## KZr(HPO4)(PO4) (P2/c, monoclinic), F_{O}, 4g (0.25, 0.29, 0.21)
HSE06 results
(+1/−1) CTL above the VBM: 4.78 eV
(+1/−1) CTL below the CBM: 1.40 eV

## CaYAgZn (P4mm)
r2SCAN results
C11: 77.7 GPa
C12: 37.0 GPa
C13: 33.7 GPa
C33: 82.7 GPa
C44: 29.5 GPa
C66: 30.7 GPa

## bcc V, -0.75% strain applied along the [111] axis
r2SCAN results
lattice constant a: 2.981 Å
theoretical density: 6.387 g/cm^3
average nearest-neighbor distance: 2.563 Å
distance from vanadium to the closest atom in its first coordination shell: 2.563 Å
longest V–neighbour distance in the first coordination sphere: 2.588 Å
mean transverse strain ε_trans: 0.349 %
experiment: unstrained V (Im-3m): density = 6.1 g/cm³ (293 K); unstrained V (bcc, Im-3m): a = 3.04 Å

## Ba4Al2Ge2AsP (Pm)
r²SCANh results
photon energy at which the absorption coefficient reaches 10 μm⁻¹: 1.253 eV
k (193 nm): 1.837

## AgInS2 (R-3m, rhombohedral), In_{S}, defect formation energy minimized over growth conditions
r²SCAN with HSE06 band edges results
remark: further charges may be stable
defect formation energy at the valence band maximum (q = +3): 0.40 eV
defect formation energy at the valence band maximum (q = +2): 1.21 eV
defect formation energy at the valence band maximum (q = +1): 2.08 eV
defect formation energy at the valence band maximum (q = 0): 2.98 eV

## AlSbO3 (R-3, rhombohedral)
r2SCAN results
electronic part of the relative permittivity at the r²SCAN level: 3.66

## ZrTe5 (Cmcm, orthorhombic)
r²SCAN+rVV10 results
C44: 1.6 GPa
C55: 34.5 GPa
C66: 6.3 GPa

## Sr5Cr3O12Cl (P63, hexagonal)
r²SCAN+U results
⟨V_Bader⟩(Sr): 16.9 Å³
⟨V_Bader⟩(Cr): 7.7 Å³
⟨V_Bader⟩(Cl): 28.7 Å³
⟨V_Bader⟩(O): 15.7 Å³

## Y3Ga3Si2 (Cmcm)
r2SCAN results
yttrium 4d density of states at the Fermi energy per eV per yttrium atom: 0.72
gallium 4s density of states at the Fermi energy per eV per gallium atom: 0.026
gallium 4p density of states at the Fermi energy per eV per gallium atom: 0.27
silicon 3p density of states at the Fermi energy per eV per silicon atom: 0.14

## C18H24MgN2O10 (P-1, triclinic)
r²SCAN+rVV10 results
nitrogen electric field gradient (V_zz): -5.49 ×10²¹ V/m²
η of the EFG at N: 0.76
absolute value of the nuclear quadrupole coupling constant of nitrogen: 2.72 MHz
highest-frequency N NQR line: 2.56 MHz
magnesium electric field gradient (V_zz): 0.44 ×10²¹ V/m²
η of the EFG at Mg: 0.78

## SrCaRh4Sn4 (Cmmm, orthorhombic)
r²SCAN+rVV10 results
density of states N(E) averaged over approximately E_F ± 0.2 eV: 0.366 states/eV per atom

## Y2Fe2C3 (C2/m, monoclinic)
r2SCAN results
C11: 184 GPa
C12: 70.1 GPa
C13: 85.9 GPa
C22: 221 GPa
C23: 118 GPa
C33: 269 GPa

## Ag2AlBS4 (I-4), self-trapped hole
r2SCAN results
remark: no self-trapped carrier was found
energy gain upon self-trapping: 0.00 eV

## AuCrF7 (P1)
r²SCAN+U+rVV10 results
theoretical density: 5.11 g/cm^3
energy relative to competing phases: 90 meV atom⁻¹

## Ti3Ga (Pm-3m, cubic)
HISS results
mean atomic volume: 16.0 Å^3/atom
experiment: Ti3Ga (P63/mmc): volume = 16.54 Å³/atom (diffraction)

## YScO3 (Pnma), Mn on Sc's site, in the growth that favours it most
r²SCAN with HSE06 band edges results
remark: further charges may be stable
defect formation energy at the valence band maximum (q = +1): -2.61 eV
defect formation energy at the valence band maximum (q = -1): 3.64 eV
defect formation energy at the valence band maximum (q = -2): 10.19 eV